First-principles data

According to r²SCAN+U, SrAcNiO$_4$ (space group I4mm) has a V/N of 13.6 Å3/atom.
At the GFN1-xTB (tight binding) level, PdNi$_7$Si$_8$ (space group Cm) (remark: doubtful: it relaxed to a cell whose proportions differ from the given one's by over 8%) shows a V/N of 14.2 Å3/atom.
At the r²SCAN+D3(BJ)-ATM level, ordered Cs$_{0.2}$Rb$_{0.8}$F (space group C2/m) shows a V/N of 23.0 Å3/atom.
According to r²SCAN+rVV10, NbMoMn3P5 (space group Pmn21) has a V/N of 13.5 Å3/atom.
According to r2SCAN, Ca$_3$Ni$_2$Si$_4$ (space group C2/m) has a V/N of 18.9 Å3/atom.
According to r2SCAN, Cs$_3$AuSi$_4$ (space group Pmmn) has a V/N of 35.5 Å3/atom.
In the lab, PrPt2 (Fd-3m) shows a volume of 19.09 Å³/atom (diffraction). According to SCAN, PrPt2 (space group Fd-3m) has a V/N of 19.1 Å3/atom.
According to r2SCAN, MgPt$_5$Sn (space group P4/mmm) has a V/N of 17.0 Å3/atom.
At the PET-OMat-S (machine-learned potential) level, NbV$_4$Co$_5$ (space group P4/mmm) shows a V/N of 12.2 Å3/atom.
At the PBEsol level, Pd$_6$Si (space group P4/mmm) (at 2 GPa) shows a V/N of 14.6 Å3/atom.
According to r2SCAN, Mg$_6$FeO$_8$ (space group Fm-3m) has a V/N of 9.8 Å3/atom.
At the r2SCAN level, K2PaTeO6 (space group P4mm) shows a V/N of 15.2 Å3/atom.